DFT results

[r²SCAN+rVV10] hexagonal NbAu₂ (101̄0)/hexagonal InN (101̄0) interface: shortest distance across = 1.97 Å, interface dipole = -0.43 eV
[r²SCAN shifted to the HSE06 gap] Ho₃CuSiSe₇ (No. 173): refractive index at long wavelengths = 2.77, electronic permittivity = 7.70, refractive index at 589 nm = 3.01, birefringence at long wavelengths = 0.066, birefringence at 589 nm = 0.102, onset of direct absorption at 1 per μm = 2.88 eV
[r²SCAN+rVV10] Y6ZnTe3Se2 (C2/m): plasma frequency = 3.08 eV, rms Fermi velocity = 5.27 ×10⁵ m/s, resistivity times mean free path = 28.3 ×10⁻¹⁶ Ω m², lowest plasma frequency = 2.43 eV, highest plasma frequency = 3.43 eV, resistivity times mean free path along best axis = 23.1 ×10⁻¹⁶ Ω m²
[r²SCAN+rVV10 with HSE06 band edges] Ge8Te7Se (R3m), F on Te's site, site 9b at 0.17 0.83 0.6: zero phonon line (hole capture at charge 0) = 0.45 eV, relaxation energy (hole capture at charge 0) = 0.37 eV
[r2SCAN] YSc₃Mg₄ (No. 123): site moments (Y) = -0.07 μB
[PET-MAD-S 1.6+D3(BJ) (machine-learned potential)] C₁₉H₁₄F₆N₂ (No. 2), at 1.5 GPa: volume = 9 Å³ per atom; vs expt.: C19H14F6N2 (P-1) at ambient pressure: volume = 10.38 Å³/atom (90 K, diffraction)
[r²SCAN+rVV10] K₂TlInI₄ (No. 10): electrons per atom (filled shells, K 3p) = 6.0, band centre from the valence band top (filled shells, K 3p) = -13.33 eV, electrons per atom (filled shells, Tl 6s) = 2.0, band centre from the valence band top (filled shells, Tl 6s) = -4.20 eV, electrons per atom (filled shells, Tl 6p) = 0.9, electrons per atom (filled shells, In 5s) = 2.0
[r2SCAN] Mg3Ir2P2 (Cmcm): electrons per atom (filled shells, Ir 5d) = 8.3, band centre from the Fermi level (filled shells, Ir 5d) = -3.11 eV, electrons per atom (filled shells, P 3p) = 4.1, band centre from the Fermi level (filled shells, P 3p) = -4.65 eV
[r2SCAN] Nb₃Ru₃Ir₂ (No. 47): elastic constant (C11) = 424 GPa, elastic constant (C12) = 243 GPa, elastic constant (C13) = 195 GPa, elastic constant (C22) = 382 GPa, elastic constant (C23) = 209 GPa, elastic constant (C33) = 391 GPa
[HSE06] CuYSn (No. 186): lowest optical phonon at the zone centre (negative if imaginary) = 100.6 cm⁻¹
[SCAN] YCuSe₂ (No. 166) (remark: doubtful: it includes the strain energy of another functional's geometry): formation energy = -1.3 eV per atom
[r2SCAN] YCoRhSi₂ (No. 119): resistivity times mean free path along worst axis = 19.4 ×10⁻¹⁶ Ω m²
[MACE-MPA-0+D3(BJ) (machine-learned potential)] SrVZnF6 (P312): shear modulus (Hill average) = 25.50 GPa, Young's modulus (Hill average) = 68.43 GPa, elastic constant C11 = 110.1 GPa, elastic constant C12 = 62.91 GPa, elastic constant C13 = 59.10 GPa, elastic constant C33 = 79.49 GPa
[r²SCAN+rVV10] C₄H₄MnN₈O₂ (No. 14): mean phonon frequency (Mn) = 186 cm-1, mean phonon frequency (C) = 863 cm-1, mean phonon frequency (O) = 469 cm-1, mean phonon frequency (N) = 682 cm-1, mean phonon frequency (H) = 1663 cm-1
[BEEF-vdW] P₂Te₂O₇ (No. 12): volume = 17 Å³ per atom
[r²SCAN shifted to the HSE06 gap] CuSn(SO4)2 (P-1): onset of direct absorption at 1 per μm = 3.98 eV, theoretical onset above band gap = 0.09 eV, onset of direct absorption at 10 per μm = 4.82 eV, direct absorption at 589 nm = 0.00 per μm, efficiency of an ideal solar cell 0.5 μm thick by direct absorption = 0.0 %
[r2SCAN] Cu₂ZnO₄ (No. 227): highest mode slope = 5.2 cm-1/GPa, highest mode Gruneisen parameter = 1.47, least Gruneisen parameter of modes from 50 cm-1 = 0.01, bulk modulus = 185 GPa
[HSE06] TiAlN₂ (No. 122), neutral Ti(Al) defect, 32-atom cell: density of states within about 0.4 eV of the Fermi level = 0.292 states/eV per atom
[r²SCAN+U] FeAl(BO₃)₂ (No. 148): volume = 8 Å³ per atom
[HSE06] MoN₂ (No. 194), Hᵢ defect: transition level above valence band (+1/0) = 1.52 eV, transition level below conduction band (+1/0) = 0.05 eV
[HSE06] (1 0 1) stibnite-type Bi₂S₃ surface, outermost layer S, subsurface S, from the bulk band edges: surface ionization energy = 6.6 eV
[r2SCAN] BaAgScS₃ (No. 11): electrons per atom (filled shells, Ag 4d) = 9.8, band centre from the valence band top (filled shells, Ag 4d) = -4.03 eV, electrons per atom (filled shells, Ba 5p) = 6.0, band centre from the valence band top (filled shells, Ba 5p) = -12.87 eV, electrons per atom (filled shells, Sc 3d) = 1.6, electrons per atom (filled shells, S 3p) = 5.0
[r2SCAN] LuOsH₅ (No. 63): field gradient Vzz (Lu) = -9.35 ×10²¹ V/m², field gradient's asymmetry (Lu) = 0.15, quadrupole coupling size (Lu) = 789 MHz, highest NQR line (Lu) = 169 MHz
[r2SCAN] β-NbPd₃ (No. 59): nearest neighbours (Nb–Pd) = 2.71 Å, nearest neighbours (Pd–Pd) = 2.74 Å
[r2SCAN] K₂Na₂ThO₄ (No. 12): quadrupole coupling size (Na) = 4.16 MHz, highest NQR line (Na) = 2.37 MHz, field gradient Vzz (Th) = 47.1 ×10²¹ V/m², field gradient's asymmetry (Th) = 0.11, quadrupole coupling size (Th) = 3543 MHz, highest NQR line (Th) = 1061 MHz
[r²SCAN shifted to the HSE06 gap] RbCO (No. 139): refractive index at 589 nm (across c) = 1.60, refractive index at 589 nm (along c) = 1.98
[r²SCAN+U+rVV10] CsMn2GeI8 (C2/m): magnetic moment = 0.8 μB per atom
[r2SCAN] Ca₃Au₂ (No. 148): resistivity times mean free path along worst axis = 28.2 ×10⁻¹⁶ Ω m²
[r²SCAN+rVV10] GeO (No. 31): field gradient Vzz (Ge) = -15.3 ×10²¹ V/m², field gradient's asymmetry (Ge) = 0.21, quadrupole coupling size (Ge) = 72.3 MHz, highest NQR line (Ge) = 12.0 MHz, field gradient Vzz (O) = -10.2 ×10²¹ V/m², field gradient's asymmetry (O) = 0.22
[r²SCAN+rVV10 with HSE06 band edges] t-Se, S(Se) defect: transition level above valence band (0/-2) = 1.49 eV, transition level below conduction band (0/-2) = 0.08 eV
[HSE06] Cr₂Ti₆O₁₅ (No. 2): theoretical band gap = 2.8 eV
[r2SCAN] FeU₂S₅ (No. 15): mean phonon frequency (Fe) = 134 cm-1, mean phonon frequency (U) = 90 cm-1, mean phonon frequency (S) = 232 cm-1